{"compound": "CeFH2O2", "space_group": "P2_1/m", "method": "r2SCAN+U", "nearest neighbours (O–H) [Å]": 0.96, "nearest neighbours (Ce–F) [Å]": 2.48}
{"compound": "Mn2Pd9Te", "space_group": "P4/mmm", "method": "DFT (r2SCAN)", "mean Bader basin volume (Mn) [Å³]": 11.0, "mean Bader basin volume (Pd) [Å³]": 16.1, "mean Bader basin volume (Te) [Å³]": 18.7}
{"compound": "CaIn6Sn5", "space_group": "Immm", "method": "DFT (r2SCAN)", "plasma frequency [eV]": 5.80, "rms Fermi velocity [×10⁵ m/s]": 8.57, "resistivity times mean free path [×10⁻¹⁶ Ω m²]": 13.5, "lowest plasma frequency [eV]": 5.34, "highest plasma frequency [eV]": 6.14, "resistivity times mean free path along best axis [×10⁻¹⁶ Ω m²]": 12.3}
{"compound": "GeNiTi", "space_group": "Pnma", "method": "DFT (r2SCAN)", "rms displacement at 298 K (Ti, a) [Å]": 0.066, "rms displacement at 298 K (Ti, b) [Å]": 0.071, "rms displacement at 298 K (Ti, c) [Å]": 0.068, "rms displacement at 298 K (Ni, a) [Å]": 0.071, "rms displacement at 298 K (Ni, b) [Å]": 0.071, "rms displacement at 298 K (Ni, c) [Å]": 0.067}
{"compound": "GeLiNbOs", "space_group": "F-43m", "method": "DFT (r2SCAN)", "electron effective mass [m_e]": 0.36}
{"compound": "CaP2Sr2", "space_group": "Cmc2_1", "system": "at T = 600 K", "method": "r2SCAN+rVV10", "lattice thermal conductivity [W/(m K)]": 1.1, "isotopically pure lattice thermal conductivity [W/(m K)]": 1.1, "lattice thermal conductivity in 100 nm grains [W/(m K)]": 0.87, "lattice thermal diffusivity [mm²/s]": 0.78, "isochoric heat capacity [MJ/(m³ K)]": 1.37, "heat capacity weighted anharmonic linewidth percent of frequency": 5.1}
{"compound": "Ag2Cl8PbSb", "space_group": "P2/m", "method": "r2SCAN+rVV10", "states at Fermi level with spin-orbit coupling [per eV per atom]": 0.25}
{"compound": "C6H5O3N", "space_group": "P2_1/m", "method": "r2SCAN+rVV10", "formation energy [eV/atom]": -0.3}
{"compound": "Ba2FeO6Re", "space_group": "I4/mmm", "lab value": "saturation moment per atom 0.3 μB (high-field magnetization)", "method": "r2SCAN+U", "magnetic moment [μB/atom]": 0.3}
{"compound": "Cd3MgSeTe3", "space_group": "P3m1", "system": "-1.2% equibiaxial strain in (0001)", "method": "DFT (LDA)", "volume [Å³/atom]": 31}
{"compound": "TiZn", "space_group": "P-6m2", "method": "HSE12", "density of states within about 0.2 eV of the Fermi level [states/eV per atom]": 0.463}
{"compound": "GeNi6Sc4Sn3", "space_group": "Pm", "method": "BEEF-vdW", "volume [Å³/atom]": 17}
{"compound": "MgIn2IrO6", "space_group": "R3", "method": "DFT (r2SCAN)", "formation energy [eV/atom]": -1.7}
{"compound": "C6H18Cl3InO3S3", "space_group": "P-1", "method": "r2SCAN+rVV10 shifted to the HSE06 gap", "onset of direct absorption at 1 per μm [eV]": 5.61, "calculated onset above band gap [eV]": 0.06, "onset of direct absorption at 10 per μm [eV]": 6.38, "direct absorption at 589 nm [per μm]": 0.00, "efficiency of an ideal solar cell 0.5 μm thick by direct absorption [%]": 0.0}
{"compound": "Rh5Pt4", "space_group": "I4/mmm", "system": "(001) surface, 3.8 Å film", "method": "DFT (r2SCAN)", "work function [eV]": 5.5}
{"compound": "Ca2PoTe", "space_group": "P4/mmm", "method": "PBEsol+SOC", "volume [Å³/atom]": 32}
{"compound": "LuNi2 Laves phase", "method": "LAK", "calculated band gap [eV]": 0.0}
{"compound": "CuIrS2", "space_group": "P1", "method": "DFT (r2SCAN)", "mean Bader charge (Cu) [e]": 0.52, "mean Bader charge (Ir) [e]": 0.56, "mean Bader charge (S) [e]": -0.54}
{"compound": "F4InSc", "space_group": "C2/c", "system": "O replacing F, on the 8f position with (x, y, z) = (0.21, 0.46, 0.69)", "method": "r2SCAN with HSE06 band edges", "zero phonon line (electron capture at charge 0) [eV]": 2.53, "relaxation energy (electron capture at charge 0) [eV]": 1.30, "mean phonon energy (electron capture at charge 0) [meV]": 44, "lower bound on the Huang Rhys factor (electron capture at charge 0)": 29.9, "classical barrier to nonradiative capture (electron capture at charge 0) [eV]": 0.29, "emission peak if radiative (electron capture at charge 0) [eV]": 1.23}
{"compound": "C3Mo2V2", "space_group": "R3m", "method": "revTPSS", "density of states within about 0.2 eV of the Fermi level [states/eV per atom]": 0.585}
{"compound": "MoO12Sc6", "space_group": "R-3", "method": "DFT (r2SCAN)", "electronic permittivity by r2SCAN": 5.12}
{"compound": "BiNiO6Rh", "space_group": "P4_2nm", "method": "r2SCAN+U", "volume [Å³/atom]": 11}
{"compound": "γ-Zr(H2PO4)(PO4)·2H2O", "method": "r2SCAN+rVV10", "bulk over shear modulus": 1.95, "longitudinal sound speed [km/s]": 4.51, "transverse sound speed [km/s]": 2.49, "mean sound speed [km/s]": 2.78, "Debye temperature [K]": 369, "minimum lattice thermal conductivity [W/(m K)]": 1.1}
{"compound": "F6WZn", "space_group": "R-3", "method": "r2SCAN+U", "electron density of states mass [m_e]": 19, "effective density of conduction states at 300 K [per cm³]": 2.1e+21, "distance to the next conduction band of its spin [eV]": 1.50, "distance to the conduction bottom of the other spin [eV]": 1.03, "hole mass [m_e]": 8.7, "hole density of states mass [m_e]": 15}
{"compound": "Sc6Sn2P", "space_group": "P-62m", "method": "DFT (r2SCAN)", "Curie temperature [K]": 283, "mean field temperature [K]": 429, "Curie Weiss temperature [K]": 423, "magnon bandwidth [meV]": 547}
{"compound": "Ti2AuIn", "space_group": "P4/mmm", "method": "DFT (r2SCAN)", "reflectance (450 nm) [%]": 44, "reflectance (550 nm) [%]": 46, "reflectance (633 nm) [%]": 48, "reflectance (650 nm) [%]": 49}
{"compound": "Ge2InNbO8", "space_group": "I-4m2", "method": "DFT (r2SCAN)", "formation energy [eV/atom]": -2.1}
{"compound": "MoNbS4", "space_group": "P-6m2", "method": "r2SCAN+rVV10", "remark": "metallic, and in good metals electrons carry most of the heat", "bulk over shear modulus": 1.63, "longitudinal sound speed [km/s]": 4.61, "transverse sound speed [km/s]": 2.68, "mean sound speed [km/s]": 2.97, "Debye temperature [K]": 333, "minimum lattice thermal conductivity [W/(m K)]": 0.79}
{"compound": "Ag3Sn4", "space_group": "C2/m", "method": "DFT (r2SCAN)", "interband ε2 (0.5 eV)": 112, "interband ε2 (0.75 eV)": 89, "interband ε2 (1 eV)": 58, "interband ε2 (1.25 eV)": 45, "interband ε2 (1.5 eV)": 34, "interband ε2 (2 eV)": 19}
{"compound": "CIrRu2Y", "space_group": "P4/mmm", "method": "DFT (r2SCAN)", "reflectance (450 nm) [%]": 56, "reflectance (550 nm) [%]": 52, "reflectance (633 nm) [%]": 48, "reflectance (650 nm) [%]": 47}
{"compound": "In2SeS", "space_group": "P3m1", "system": "electrons", "method": "r2SCAN + SOC", "remark": "The undoped crystal's own electrons and holes change the coefficient by 10 μV/K or more up to 10¹⁸ per cm³ at 900 K, and the second set's often at heavier doping and lower temperature too. Those values hang on the gap, and on giving electrons and holes the same relaxation time. r2SCAN usually makes a gap too narrow. HSE06 gives these bands a gap of 1.04 eV", "highest power factor over relaxation time (with a coefficient of at least 100 microvolt per K, 300 K) [×10¹⁰ W/(m K² s)]": 1.9, "highest power factor over relaxation time (with a coefficient of at least 100 microvolt per K, 600 K) [×10¹⁰ W/(m K² s)]": 21}
{"compound": "(001)-oriented BiRbS4Si surface", "space_group": "P2_1/c", "system": "terminated by Rb over S", "method": "r2SCAN+rVV10", "surface energy [J/m2]": 0.3}